Computed values

F-43m InP(110) on I-42d CuAlTe2(110) by r2SCAN+rVV10 with dielectric-dependent hybrid r2SCAN band edges -> valence offset (film less substrate) -0.49 eV
L21 TaNi2Ga, on the lattice of HfNi2Ga by LDA -> lowest optical phonon at the zone centre (negative if imaginary) 120.0 cm⁻¹
fluorite NpO2 by r²SCAN -> magnetic moment 1.00 μB/atom
SmLuS3 (samarium lutetium sulfide) (space group Cmcm) by r²SCAN -> mean Bader charge (Sm) 1.97 e, mean Bader charge (Lu) 1.99 e, mean Bader charge (S) -1.32 e
LaZn3As3 (space group Pnma) by r²SCAN -> volume 21.4 Å³/atom [lab value: volume = 21.41 Å³/atom (296 K, diffraction)]
Na3Li2AlF9 (sodium lithium aluminum fluoride) (space group P-3m1) by HSE -> calculated gap of one spin 9.27 eV
Ti2FeNiIr2Ga2 (space group P-4m2) by r²SCAN -> states at the Fermi level 0.45 per eV per atom
Mg2Ni (space group I4/mcm) by r²SCAN -> interband ε2 (0.5 eV) 74, interband ε2 (0.75 eV) 34, interband ε2 (1 eV) 17, interband ε2 (1.25 eV) 13, interband ε2 (1.5 eV) 14, interband ε2 (2 eV) 16
Zr13Be4B22 (space group P-6) by r²SCAN -> formation energy -0.95 eV/atom
Ta3TiVN5 (space group P3m1) by r2SCAN+SOC -> density of states within about 0.2 eV of the Fermi level 0.285 states/eV per atom
Ag by revPBE+D3 -> lattice constant a 4.044 Å [lab value: a = 4.08 Å]
GaHfN2 (gallium hafnium nitride) (space group P3m1) by r²SCAN -> magnetic moment 0.00 μB/atom
(C6H8N4)I2 (space group C2/m) by r2SCAN+rVV10 -> electrons per atom (filled shells, C 2p) 2.7, band centre from the valence band top (filled shells, C 2p) -5.83 eV, electrons per atom (filled shells, H 1s) 0.6, band centre from the valence band top (filled shells, H 1s) -8.37 eV, electrons per atom (filled shells, N 2p) 3.2, band centre from the valence band top (filled shells, N 2p) -7.30 eV
BaZn2GaGe (barium zinc gallium germanide) (space group I4mm) by r²SCAN -> mean Bader basin volume (Ba) 25.7 Å³, mean Bader basin volume (Zn) 18.0 Å³, mean Bader basin volume (Ga) 21.5 Å³, mean Bader basin volume (Ge) 25.3 Å³
CaY6Se8 (calcium yttrium selenide) (space group Fm-3m) by r2SCAN+rVV10 -> states at the Fermi level per eV per atom of its element (Ca 3d) 0.094, states at the Fermi level per eV per atom of its element (Y 4d) 0.49, states at the Fermi level per eV per atom of its element (Se 4p) 0.051
CsGd2Ag3Se5 (space group Cmcm) by r2SCAN+rVV10 shifted to the HSE06 gap -> calculated onset above band gap 0.21 eV, onset of direct absorption at 10 per μm 2.85 eV, direct absorption at 589 nm 0.00 per μm, efficiency of an ideal solar cell 0.5 μm thick by direct absorption 16.4 %